AgKO (I4/mmm), Ag self-interstitial (Ag_i) by r2SCAN with HSE06 band edges -> no-phonon line energy for electron trapping by the defect in charge state +1 1.91 eV, reorganisation energy λ for electron capture by a centre of charge +1 0.29 eV, ⟨ħω⟩ (e⁻ capture, initial q = +1) 29 meV, lower bound on the Huang–Rhys factor S for electron capture in charge state +1 10.1, classical nonradiative multiphonon (NMP) barrier for electron capture in charge state +1 2.26 eV, luminescence band maximum for radiative capture of an electron by the defect with charge +1 1.62 eV
Pd9Ag2Sn (P4/mmm) by r²SCAN -> main component V_zz of the EFG tensor at Ag 0.48 ×10²¹ V/m², Ag-site field-gradient asymmetry parameter 0.00, main component V_zz of the EFG tensor at Sn -3.35 ×10²¹ V/m², Sn-site field-gradient asymmetry parameter 0.00
ordered Hf0.75Zr0.25C (R-3m), start: r²SCAN by G₀W₀@r2SCAN -> G0W0 electron lifetime at 2 eV 15.9 fs, G₀W₀ IMFP for 2 eV electrons 15.2 nm, quasihole lifetime at 2 eV from one-shot GW 14.6 fs, inelastic scattering length of holes at 2 eV in the G0W0 approximation 7.9 nm, G₀W₀ IMFP for 5 eV electrons 2.8 nm
ClLiO3S (C2/m) by HSE -> calculated single-layer band gap 7.06 eV
AlAs2In3Sb2 (Fmm2) by M05 -> calculated largest energy gap near the Fermi level 1.208 eV, calculated electronic gap between occupied and empty levels 1.208 eV
CaAg2Se2 (P-3m1) by r²SCAN -> shear modulus μ 24.0 GPa, Young's modulus of elasticity 63.1 GPa, lateral contraction ratio ν 0.32, crystallographic density D_x 5.94 g/cm^3, bulk modulus −V(∂P/∂V) 57.0 GPa, Ranganathan–Ostoja-Starzewski anisotropy index 0.28
cubic HfN(100)/orthorhombic CaBr2(100) stack by r2SCAN+rVV10 -> shortest film–substrate distance 2.83 Å, interface dipole -1.55 eV
F5KSb (Cm) by r2SCAN shifted to the HSE06 gap -> refractive index in the long-wavelength limit 1.46, high-frequency dielectric constant ε_∞ 2.13, refractive index at 589 nm 1.47, optical birefringence (λ → ∞) 0.031, birefringence Δn at 589 nm 0.034, Abbe number 51
pyrite-type Se2Zn (Pa-3) by GW (G₀W₀@r2SCAN) -> calculated minimum direct band gap 2.04 eV, quasiparticle residue at the top of the valence band 0.77, Z_CBM 0.78, calculated E_g^SOC 1.72 eV, calculated direct band gap with SOC 2.03 eV
CuInF6 (R-3) by GW (G₀W₀@r2SCAN) -> quasiparticle residue at the top of the valence band 0.71, Z_CBM 0.67
HfS2 on MoSTe by HSE06 with r2SCAN's spin-orbit shift (remark: unreliable, as it has next to no gap) -> calculated E_g(bottom layer) 1.49 eV, calculated E_g(top layer) 2.01 eV
GeOTi3 (Cmcm) by r²SCAN -> Δ_SC 0.15 meV, relative spread of the superconducting gap 72 %, λ_L 81 nm, superconducting coherence length 290 nm, renormalized Sommerfeld coefficient γ_0(1 + λ_ep) 8.2 mJ/(K² mol of formula units), N_↑(E_F) + N_↓(E_F) 0.48 per eV per atom
K4Nb2O23Si8 (P-1) by r²SCAN -> electron effective mass along a direction 8° from [1−10] 12 m0, conduction-band effective mass at 4° from the c axis 20 m0
Y2MgRu3 (P63/mmc) by r²SCAN -> σ_abs/V for a small spherical nanoparticle in water at λ = 400–700 nm 13 μm²/μm³, σ_abs/V for a small spherical nanoparticle in water at λ = 700–1350 nm 3.9 μm²/μm³
Ba2BiLaO6 (100) surface (C2/m), top layer O, then 2 Ba, from the bulk band edges by HSE -> surface EA 1.6 eV
Heusler Co2ScSn, -1.5% biaxial strain in the (001) plane by MS1 -> density of states N(E) averaged over approximately E_F ± 0.2 eV 0.623 states/eV per atom, average Fermi velocity 3.347 10⁵ m/s, spin polarisation near the Fermi level -15.88 %, largest atomic spin magnetic moment 0.916 μ_B, strain-induced change in total energy 3.483 meV/atom, mean in-plane stress σ_∥ (positive = tensile) -2.923 GPa [experiment: unstrained Co2ScSn (Fm-3m): ordered moment 0.55 μB (for Co, magnetization at 5 K)]
C2CaMn2 (Fddd) by r²SCAN -> d ln μ/d ln V of the magnetic moment μ 2.02, bulk modulus −V(∂P/∂V) 123 GPa
As2MnSc6 (P-62m) by PBEsol+DMFT -> maximum long-time d-shell magnetic moment in the paramagnetic phase 0.207 μ_B, highest instantaneous on-site magnetic moment of the d electrons 2.098 μ_B, ratio of the quasiparticle effective mass to the band mass 1.038
C20H14N4 (P-1), at 3 GPa by DD-RSH-CAM -> calculated band gap E_g 3.4 eV
O3TlV (Pbcm) by r²SCAN -> formation enthalpy -2.1 eV/atom
CaLa2C (P-3m1) by r²SCAN -> average Bader charge of La 1.10 e, average Bader charge of C -2.05 e
ZrTa2N (P4/nmm) by r²SCAN -> interband imaginary permittivity ε″ at 3 eV 10, interband imaginary permittivity ε″ at 5 eV 9.2
Cmce Ta3I7(001) on P-4m2 HgCdTe2(001) [zincblende (100)] by r2SCAN+rVV10 with HSE06 band edges -> valence-band offset (film minus the substrate) -0.79 eV, conduction-band offset (film minus the substrate) 0.02 eV
Ba3O9Te2 (P6_3/mmc), interstitial H (H_i) by r2SCAN with HSE06 band edges -> (+1/−1) charge transition level above the VBM 3.25 eV, (+1/−1) charge transition level below the CBM 1.24 eV